Simulation summary

Within r²SCAN+rVV10, KNaSbF7 (space group P3) is found to have a net magnetic moment of 0.0 μB per atom. SbBr3 (space group R-3) was studied in HSE06+D3, where its net magnetic moment equals 0.0 μB per atom. BaAg2PbS4 (space group I222) was studied in HSE06, where its theoretical least direct gap equals 1.04 eV, its density equals 5.43 g/cm³ and its energy above competing phases equals 66 meV/atom. SnHPO3 (space group Cc) was studied in r²SCAN+rVV10, where its density equals 3.94 g/cm³, its energy above competing phases equals 5 meV/atom and its cohesive energy equals 4.65 eV/atom. Measurements on unstrained SrSe (NaCl structure, Fm-3m) find a smallest direct gap of 4.47 eV (2 K, at X). rock-salt SrSe (space group Fm-3m) (-2.4% uniaxial strain along [110]) was studied in PBE0@PBE, where its theoretical smallest direct gap equals 4.273 eV. hexagonal Cs₂Pt (space group P6₃/mmc, #194) was studied in HSE06, where its theoretical band gap equals 2.5 eV. When MoS2 (P63/mmc) is measured, the electronic permittivity is 15.2 (2H, in the basal plane, 298 K, Lorentz oscillator reflectance fit). hexagonal MoS₂ (space group P6₃/mmc, #194) was studied in LDA, where its electronic permittivity equals 12.74, its lowest optical vibration at Γ equals 35 cm⁻¹, its highest vibration at Γ, with the longitudinal shift equals 475 cm⁻¹, its mean Born charge of Mo equals -1.05 e and its largest principal refractive index equals 3.93. monoclinic CoMnCrO₄ (space group C2/c, #15) was studied in r²SCAN+U, where its net magnetic moment equals 0.6 μB per atom. Within r2SCAN, cubic TiGeO₄ (space group F4̄3m, #216) (1.5 GPa) is found to have a volume of 22 Å³ per atom. Within rSCAN, cubic NbMoCo₄ (space group F4̄3m, #216) is found to have a density of states within about 0.2 eV of the Fermi level of 1.694 states/eV per atom. Within PBEsol, monoclinic ScAl₃N₄ (space group Cm, #8) is found to have an elastic Debye temperature of 730.5 K. Within r²SCAN+rVV10, triclinic In₉Ta₄F₂₄ (space group P1̄, #2) is found to have a net magnetic moment of 0.0 μB per atom. In experiments on Li2O (Fm-3m) at ambient pressure, the band gap is 8.0 eV (single crystal). Within PBEsol, antifluorite Li₂O (8 GPa) is found to have a theoretical band gap of 5.0 eV. Experimentally, Bi0.5Na0.5TiO3 (rhombohedral perovskite, R3c) has a band gap of 3.07 eV (powder, UV-vis absorption). Within r2SCAN, orthorhombic NaBiTi₂O₆ (space group Pmc2₁, #26) is found to have a theoretical band gap of 2.7 eV. orthorhombic PrRu₂B₂ (space group Fddd, #70) was studied in r2SCAN, where its density equals 8.11 g/cm³, its energy above competing phases equals -72 meV/atom and its states at Fermi level equals 0.41 per eV per atom. Within PBE, Na3CO2I3 (space group C2/m) is found to have a density of 2.98 g/cm³, an energy above competing phases of 10 meV/atom and a cohesive energy of 3.66 eV/atom. When TiO2 (P42/mnm) is measured, the volume is 10.41 Å³/atom (diffraction). tetragonal TiO₂ (space group I4/mmm, #139) was studied in r2SCAN, where its volume equals 12 Å³ per atom. trigonal K₄Na₄Ni₃Ga₄ (space group P3̄m1, #164) was studied in r²SCAN+rVV10, where its formation energy equals -0.1 eV per atom. orthorhombic PtPdSi₂ (space group Pmn2₁, #31) was studied in AM05, where its theoretical band gap equals 0.0 eV. Within r2SCAN, tetragonal TaCo₂Al (space group P4/mmm, #123) is found to have a bulk modulus of 219 GPa. a monoclinic Sn₂GeSeTe₂(010) slab (space group P2₁/m, #11) (8.7 Å slab) was studied in PW91, where its theoretical band gap equals 0.7 eV. a tetragonal Sr₂MgWO₆(100) slab (space group I4/m, #87) (5.5 Å slab) was studied in PBEsol, where its surface electron affinity equals 2.2 eV. A Cuᵢ⁰ center in orthorhombic Ba₂ScTaO₆ (space group Amm2, #38) (30 atoms per supercell, pure elements as reference) was studied in PBE, where its formation energy equals 4.7 eV. A Hᵢ⁰ center in monoclinic Zn₅S₂Te₃ (space group Cm, #8) (30 atoms per supercell, pure elements as reference) was studied in MACE-MPA-0+D3(BJ) (machine-learned potential), where its formation energy equals 1.0 eV.